Gd₄Zr₃O₁₂ in P1 | r2SCAN | heat capacity at 50 K and constant volume 61 J/(mol K) | heat capacity at 100 K and constant volume 162 J/(mol K) | heat capacity at 200 K and constant volume 306 J/(mol K) | heat capacity at 298 K and constant volume 378 J/(mol K) | heat capacity at 600 K and constant volume 445 J/(mol K) | heat capacity at 1000 K and constant volume 464 J/(mol K)
CaS₂O₇ in P1̄ | r2SCAN | heat capacity at 50 K and constant volume 41 J/(mol K) | heat capacity at 100 K and constant volume 77 J/(mol K) | heat capacity at 200 K and constant volume 127 J/(mol K) | heat capacity at 298 K and constant volume 159 J/(mol K) | heat capacity at 600 K and constant volume 211 J/(mol K) | heat capacity at 1000 K and constant volume 233 J/(mol K)
LiErO₂ in P2₁/c | r2SCAN | heat capacity at 50 K and constant volume 12.0 J/(mol K) | heat capacity at 100 K and constant volume 31.6 J/(mol K) | heat capacity at 200 K and constant volume 62.8 J/(mol K) | heat capacity at 298 K and constant volume 78.8 J/(mol K) | heat capacity at 600 K and constant volume 93.6 J/(mol K) | heat capacity at 1000 K and constant volume 97.6 J/(mol K)
Ge₃Sb₄O₁₂ in I4̄3d | r2SCAN | heat capacity at 50 K and constant volume 78 J/(mol K) | heat capacity at 100 K and constant volume 179 J/(mol K) | heat capacity at 200 K and constant volume 298 J/(mol K) | heat capacity at 298 K and constant volume 363 J/(mol K) | heat capacity at 600 K and constant volume 437 J/(mol K) | heat capacity at 1000 K and constant volume 460 J/(mol K)
C₈H₂₄As₆BiN₂RbS₁₂ in R3̄ | r²SCAN+rVV10 | heat capacity at 50 K and constant volume 221 J/(mol K) | heat capacity at 100 K and constant volume 410 J/(mol K) | heat capacity at 200 K and constant volume 610 J/(mol K) | heat capacity at 298 K and constant volume 713 J/(mol K) | heat capacity at 600 K and constant volume 929 J/(mol K) | heat capacity at 1000 K and constant volume 1091 J/(mol K)
K₂Mg(SeO₃)₂ in R3̄m | r2SCAN | heat capacity at 50 K and constant volume 52 J/(mol K) | heat capacity at 100 K and constant volume 117 J/(mol K) | heat capacity at 200 K and constant volume 184 J/(mol K) | heat capacity at 298 K and constant volume 217 J/(mol K) | heat capacity at 600 K and constant volume 255 J/(mol K) | heat capacity at 1000 K and constant volume 267 J/(mol K)
kesterite Cu₂ZnGeTe₄ | r²SCAN+rVV10 | heat capacity at 50 K and constant volume 81.6 J/(mol K) | heat capacity at 100 K and constant volume 145.6 J/(mol K) | heat capacity at 200 K and constant volume 183.2 J/(mol K) | heat capacity at 298 K and constant volume 192.0 J/(mol K) | heat capacity at 600 K and constant volume 197.6 J/(mol K) | heat capacity at 1000 K and constant volume 199.2 J/(mol K)
Ba2FeS3 in Pnma | r²SCAN+rVV10 | heat capacity at 50 K and constant volume 48.6 J/(mol K) | heat capacity at 100 K and constant volume 96.6 J/(mol K) | heat capacity at 200 K and constant volume 131.4 J/(mol K) | heat capacity at 298 K and constant volume 141.0 J/(mol K) | heat capacity at 600 K and constant volume 147.6 J/(mol K) | heat capacity at 1000 K and constant volume 148.8 J/(mol K)
Mg₂SnSiN₄ in I4̄2m | r2SCAN | heat capacity at 50 K and constant volume 11.2 J/(mol K) | heat capacity at 100 K and constant volume 38.4 J/(mol K) | heat capacity at 200 K and constant volume 93.6 J/(mol K) | heat capacity at 298 K and constant volume 132.8 J/(mol K) | heat capacity at 600 K and constant volume 177.6 J/(mol K) | heat capacity at 1000 K and constant volume 191.2 J/(mol K)
BaSrNI in R3̄m | r²SCAN+rVV10 | heat capacity at 50 K and constant volume 44.4 J/(mol K) | heat capacity at 100 K and constant volume 72.4 J/(mol K) | heat capacity at 200 K and constant volume 90.0 J/(mol K) | heat capacity at 298 K and constant volume 94.8 J/(mol K) | heat capacity at 600 K and constant volume 98.4 J/(mol K) | heat capacity at 1000 K and constant volume 99.2 J/(mol K)
Bi₂Si₃O₉ in P6₃/m | r2SCAN | heat capacity at 50 K and constant volume 49 J/(mol K) | heat capacity at 100 K and constant volume 106 J/(mol K) | heat capacity at 200 K and constant volume 186 J/(mol K) | heat capacity at 298 K and constant volume 235 J/(mol K) | heat capacity at 600 K and constant volume 307 J/(mol K) | heat capacity at 1000 K and constant volume 332 J/(mol K)
Ag3CrF6 in R-3c | r²SCAN+U | heat capacity at 50 K and constant volume 81 J/(mol K) | heat capacity at 100 K and constant volume 140 J/(mol K) | heat capacity at 200 K and constant volume 198 J/(mol K) | heat capacity at 298 K and constant volume 221 J/(mol K) | heat capacity at 600 K and constant volume 241 J/(mol K) | heat capacity at 1000 K and constant volume 246 J/(mol K)
ramsdellite MnO₂ in Pnma | r²SCAN+U | heat capacity at 50 K and constant volume 2.7 J/(mol K) | heat capacity at 100 K and constant volume 12.3 J/(mol K) | heat capacity at 200 K and constant volume 35.4 J/(mol K) | heat capacity at 298 K and constant volume 50.7 J/(mol K) | heat capacity at 600 K and constant volume 67.2 J/(mol K) | heat capacity at 1000 K and constant volume 72.0 J/(mol K) [observed: MnO2 (P42/mnm): heat capacity 54.78 J/(mol K) (298.15 K, assessed table based on Robie and Hemingway's adiabatic calorimetry)]
BiFeO₃ in C2/c | r²SCAN+U | heat capacity at 50 K and constant volume 22.0 J/(mol K) | heat capacity at 100 K and constant volume 47.5 J/(mol K) | heat capacity at 200 K and constant volume 85.0 J/(mol K) | heat capacity at 298 K and constant volume 102.5 J/(mol K) | heat capacity at 600 K and constant volume 118.0 J/(mol K) | heat capacity at 1000 K and constant volume 122.5 J/(mol K)
LiEuP₄O₁₂ in C2/c | r2SCAN | heat capacity at 50 K and constant volume 47 J/(mol K) | heat capacity at 100 K and constant volume 113 J/(mol K) | heat capacity at 200 K and constant volume 216 J/(mol K) | heat capacity at 298 K and constant volume 281 J/(mol K) | heat capacity at 600 K and constant volume 380 J/(mol K) | heat capacity at 1000 K and constant volume 419 J/(mol K)
TlBiTe₂ in R3̄m | r²SCAN+rVV10 | heat capacity at 50 K and constant volume 70.8 J/(mol K) | heat capacity at 100 K and constant volume 90.8 J/(mol K) | heat capacity at 200 K and constant volume 97.2 J/(mol K) | heat capacity at 298 K and constant volume 98.8 J/(mol K) | heat capacity at 600 K and constant volume 99.6 J/(mol K) | heat capacity at 1000 K and constant volume 99.6 J/(mol K)
KCO₂N₃ in P2₁/c | r2SCAN | heat capacity at 50 K and constant volume 39.2 J/(mol K) | heat capacity at 100 K and constant volume 69.3 J/(mol K) | heat capacity at 200 K and constant volume 94.5 J/(mol K) | heat capacity at 298 K and constant volume 111.3 J/(mol K) | heat capacity at 600 K and constant volume 142.1 J/(mol K) | heat capacity at 1000 K and constant volume 158.9 J/(mol K)
CaZrGeO₅ in P1̄ | r2SCAN | heat capacity at 50 K and constant volume 22.4 J/(mol K) | heat capacity at 100 K and constant volume 64.8 J/(mol K) | heat capacity at 200 K and constant volume 121.6 J/(mol K) | heat capacity at 298 K and constant volume 151.2 J/(mol K) | heat capacity at 600 K and constant volume 184.0 J/(mol K) | heat capacity at 1000 K and constant volume 193.6 J/(mol K)
Ba2CaBi2 in Cmc21 | r²SCAN+rVV10 | heat capacity at 50 K and constant volume 78.5 J/(mol K) | heat capacity at 100 K and constant volume 107.0 J/(mol K) | heat capacity at 200 K and constant volume 119.5 J/(mol K) | heat capacity at 298 K and constant volume 122.5 J/(mol K) | heat capacity at 600 K and constant volume 124.0 J/(mol K) | heat capacity at 1000 K and constant volume 124.5 J/(mol K)
CrAsSe₄ in C2/m | r²SCAN+rVV10 | heat capacity at 50 K and constant volume 47.4 J/(mol K) | heat capacity at 100 K and constant volume 100.8 J/(mol K) | heat capacity at 200 K and constant volume 133.8 J/(mol K) | heat capacity at 298 K and constant volume 142.2 J/(mol K) | heat capacity at 600 K and constant volume 147.6 J/(mol K) | heat capacity at 1000 K and constant volume 148.8 J/(mol K)
BaRhRuO6 in P312 | r2SCAN | heat capacity at 50 K and constant volume 35.1 J/(mol K) | heat capacity at 100 K and constant volume 73.8 J/(mol K) | heat capacity at 200 K and constant volume 135.9 J/(mol K) | heat capacity at 298 K and constant volume 171.9 J/(mol K) | heat capacity at 600 K and constant volume 208.8 J/(mol K) | heat capacity at 1000 K and constant volume 218.7 J/(mol K)
BaBr2·2H2O in C2/c | r2SCAN | heat capacity at 50 K and constant volume 57.6 J/(mol K) | heat capacity at 100 K and constant volume 94.5 J/(mol K) | heat capacity at 200 K and constant volume 128.7 J/(mol K) | heat capacity at 298 K and constant volume 147.6 J/(mol K) | heat capacity at 600 K and constant volume 171.9 J/(mol K) | heat capacity at 1000 K and constant volume 187.2 J/(mol K)
orthorhombic perovskite NaFeF₃ | r²SCAN+U | heat capacity at 50 K and constant volume 22.5 J/(mol K) | heat capacity at 100 K and constant volume 59.0 J/(mol K) | heat capacity at 200 K and constant volume 97.0 J/(mol K) | heat capacity at 298 K and constant volume 110.0 J/(mol K) | heat capacity at 600 K and constant volume 121.0 J/(mol K) | heat capacity at 1000 K and constant volume 123.5 J/(mol K)
monoclinic As₂Te₃ | r²SCAN+rVV10 | heat capacity at 50 K and constant volume 63.0 J/(mol K) | heat capacity at 100 K and constant volume 100.0 J/(mol K) | heat capacity at 200 K and constant volume 117.5 J/(mol K) | heat capacity at 298 K and constant volume 121.5 J/(mol K) | heat capacity at 600 K and constant volume 124.0 J/(mol K) | heat capacity at 1000 K and constant volume 124.5 J/(mol K) [observed: heat capacity 30.471 cal/(mol K) (298 K)]
Zr2MoO6 in P-1 | r²SCAN+U | heat capacity at 50 K and constant volume 14.4 J/(mol K) | heat capacity at 100 K and constant volume 55.8 J/(mol K) | heat capacity at 200 K and constant volume 128.7 J/(mol K) | heat capacity at 298 K and constant volume 168.3 J/(mol K) | heat capacity at 600 K and constant volume 207.0 J/(mol K) | heat capacity at 1000 K and constant volume 217.8 J/(mol K)
Y₅Ni₂Bi in I4/mcm | r2SCAN | heat capacity at 50 K and constant volume 96.0 J/(mol K) | heat capacity at 100 K and constant volume 160.8 J/(mol K) | heat capacity at 200 K and constant volume 188.8 J/(mol K) | heat capacity at 298 K and constant volume 194.4 J/(mol K) | heat capacity at 600 K and constant volume 198.4 J/(mol K) | heat capacity at 1000 K and constant volume 199.2 J/(mol K)
RbFeS₂ in C2/c | r²SCAN+rVV10 | heat capacity at 50 K and constant volume 35.2 J/(mol K) | heat capacity at 100 K and constant volume 60.0 J/(mol K) | heat capacity at 200 K and constant volume 83.2 J/(mol K) | heat capacity at 298 K and constant volume 91.2 J/(mol K) | heat capacity at 600 K and constant volume 97.6 J/(mol K) | heat capacity at 1000 K and constant volume 98.8 J/(mol K)
BaPt(AsO4)2 in C2/m | r2SCAN | heat capacity at 50 K and constant volume 46 J/(mol K) | heat capacity at 100 K and constant volume 101 J/(mol K) | heat capacity at 200 K and constant volume 174 J/(mol K) | heat capacity at 298 K and constant volume 217 J/(mol K) | heat capacity at 600 K and constant volume 271 J/(mol K) | heat capacity at 1000 K and constant volume 288 J/(mol K)
BaMo₂O₄(PO₄)₂ in P2₁/c | r2SCAN | heat capacity at 50 K and constant volume 53 J/(mol K) | heat capacity at 100 K and constant volume 126 J/(mol K) | heat capacity at 200 K and constant volume 224 J/(mol K) | heat capacity at 298 K and constant volume 286 J/(mol K) | heat capacity at 600 K and constant volume 371 J/(mol K) | heat capacity at 1000 K and constant volume 403 J/(mol K)
Cu₃(OH)₂F₄ in P2₁/c | r2SCAN | heat capacity at 50 K and constant volume 35 J/(mol K) | heat capacity at 100 K and constant volume 91 J/(mol K) | heat capacity at 200 K and constant volume 160 J/(mol K) | heat capacity at 298 K and constant volume 195 J/(mol K) | heat capacity at 600 K and constant volume 235 J/(mol K) | heat capacity at 1000 K and constant volume 252 J/(mol K)
Y₂CoTiO₆ in P2₁/c | r²SCAN+U | heat capacity at 50 K and constant volume 24 J/(mol K) | heat capacity at 100 K and constant volume 76 J/(mol K) | heat capacity at 200 K and constant volume 156 J/(mol K) | heat capacity at 298 K and constant volume 196 J/(mol K) | heat capacity at 600 K and constant volume 234 J/(mol K) | heat capacity at 1000 K and constant volume 243 J/(mol K)
ScIn₂VO₆ in R3 | r²SCAN+U | heat capacity at 50 K and constant volume 24 J/(mol K) | heat capacity at 100 K and constant volume 74 J/(mol K) | heat capacity at 200 K and constant volume 155 J/(mol K) | heat capacity at 298 K and constant volume 196 J/(mol K) | heat capacity at 600 K and constant volume 234 J/(mol K) | heat capacity at 1000 K and constant volume 243 J/(mol K)